## ScMnIn5 in P4/mmm
r2SCAN + spin-orbit coupling results
orbital moment of Sc for c-axis magnetisation: -0.005 μB

## orthorhombic Mo2 Ni1 Rh1 in Pmmn, under biaxial strain of +2.25% in the (001) plane, other dimensions fixed
r²SCAN results
electronic DOS in a window of about ±0.2 eV centered on the Fermi energy: 0.667 states/eV per atom
strain energy per atom: 24.49 meV per atom
average in-plane stress (σxx + σyy)/2 (tensile > 0): 12.37 GPa

## monoclinic Fe2 Pd1 Pt6 in C2/m
r²SCAN results
mean Bader effective charge QB of Fe: 0.99 e
mean Bader effective charge QB of Pd: -0.07 e
mean Bader effective charge QB of Pt: -0.32 e

## NaLi2P in R3m
GGA-PBEsol results
remark: doubtful
harmonic mean of the directional hole effective masses: 0.372 m_e

## hexagonal N1 W2 in P6_3/mmc, ε_biax = +1.5% in the (10-10) plane
GGA-PBEsol results
lowest Γ-point phonon frequency excluding acoustic modes (imaginary reported as negative): 54.74 cm⁻¹

## tetragonal Al2 Pt2 Sr1 in I4/mmm
r²SCAN results
EFG Vzz (Sr): 5.00 ×10²¹ V/m²
asymmetry parameter of the electric field gradient at Sr: 0.00
Sr quadrupolar coupling constant CQ (absolute value): 36.8 MHz
highest-frequency Sr NQR line: 6.14 MHz
EFG Vzz (Al): -0.34 ×10²¹ V/m²
asymmetry parameter of the electric field gradient at Al: 0.00

## anhydrite III (CaSO4) in P6_222, at 300 kelvin
r²SCAN results
50% thermal conductivity accumulation frequency: 61 cm⁻¹
90% thermal conductivity accumulation frequency: 174 cm⁻¹

## ZnBeSe2 in P-4m2, at 300 K
r²SCAN results
κ_lat (a axis): 24 W m-1 K-1
b-axis lattice thermal conductivity: 24 W m-1 K-1
lattice thermal conductivity along [001]: 18 W m-1 K-1

## magnesite (MgCO3) in R-3c
rVV10 results
a: 4.678 Å
cell parameter along the c axis: 15.044 Å
measured: a = 4.633, c = 15.013 Å (magnesite, single crystal, X-ray diffraction)

## tetragonal Cu1 Ga2 O4 in P4_122
r2SCAN shifted to the HSE06 gap results
absorption threshold for vertical transitions at α = 1 μm⁻¹: 3.51 eV
theoretical absorption onset energy minus bandgap: 0.00 eV
absorption threshold for vertical transitions at α = 10 μm⁻¹: 4.31 eV
α at 589 nm (direct transitions only): 0.00 per μm
ideal solar conversion efficiency of a 0.5 micron thick PV cell without phonon-assisted absorption: 0.5 %

## triclinic Rb1 S4 Se1(100) surface in P-1
r2SCAN+rVV10 results
surface energy per unit area: 0.20 J/m²

## orthorhombic Al1 Ta1 Zr2 in Pmmm
r²SCAN results
mean Bader effective charge QB of Zr: 0.90 e
mean Bader effective charge QB of Ta: -0.91 e
mean Bader effective charge QB of Al: -0.89 e

## triclinic C4H8N3O4As in P1, at the lattice parameters of C4H8N3O4P
DFT-LDA results
harmonic mean of the directional hole effective masses: 4.775 m_e

## rhombohedral F2 O2 U1 in R-3m, freestanding sheet, N = 4 layers
CHGNet 0.3.0+D3(BJ) (machine-learned potential) results
cleavage energy: 0.13 J/m²

## rhombohedral O3 Pb1 Zr1 in R-3c, n-type conduction
r2SCAN + spin-orbit coupling results
maximum power factor divided by relaxation time at 300 K: 12 ×10¹⁰ W/(m K² s)
maximum power factor divided by relaxation time at 600 K: 35 ×10¹⁰ W/(m K² s)
maximum power factor divided by relaxation time at 900 K: 57 ×10¹⁰ W/(m K² s)

## trigonal Cl6 In1 Li1 Np1 in P-31c
r2SCAN+U results
opposite-spin valence band edge below the VBM: 0.08 eV
energy of the other spin channel's band edge above the conduction band minimum: 0.71 eV

## La6MnTe2 in P-62m
r2SCAN+rVV10 results
bulk elastic modulus: 41 GPa

## non-crystalline Sn15As20Sb35Se30 (at.%)
r2SCAN+rVV10 results
remark: a learned potential made the glass; this method failed its lab check; its conductivities tend to be low
κAF at 300 K: 0.175 W m-1 K-1
thermal diffusivity α at 300 K: 0.127 mm²/s

## Ruddlesden–Popper K2SrTa2O7
TASK results
theoretical energy gap: 3.21 eV
measured: optical gap 3.8 eV (roughly, at an unstated temperature, by diffuse reflectance, on a powder)

## monoclinic O6 Ru1 Sc1 Sr2 in C2/m, V_Sr^0, vs. pure elements, 30 atoms/cell
r²SCAN results
remark: not the ground state; doubtful
formation energy: 8.40 eV

## monoclinic S2 Sr1 Te1 in C2/c
r2SCAN + spin-orbit coupling results
remark: The undoped crystal's own electrons and holes change the coefficient by 10 μV/K or more up to 10¹⁹ per cm³ at 900 K, and the second set's often at heavier doping and lower temperature too. Those values, of which some even have their sign reversed, hang on the gap, and on giving electrons and holes the same relaxation time. r2SCAN usually makes a gap too narrow. HSE06 gives these bands a gap of 1.45 eV
intrinsic thermopower at 600 K: -494 uV/K
intrinsic thermopower at 900 K: -395 uV/K

## tetragonal Fe6 Ge2 N1 in P4/mmm
r²SCAN results
number of electrons in occupied 2p states per N atom: 4.3
nitrogen 2p band centre (filled states only, Fermi level at zero): -6.84 eV

## hexagonal In2 Ni6 Sb1 Sn1(11-20) surface in P-6m2, film 8.3 angstroms in thickness
MS1 results
electronic DOS in a window of about ±0.2 eV centered on the Fermi energy: 0.649 states/eV per atom

## tetragonal Co1 Cu2 O2 S2 Sr2(101) surface in I4/mmm, terminated by a half layer of Sr over O, from the bulk band edges
r²SCAN results
conduction band minimum below the vacuum level: 1.15 eV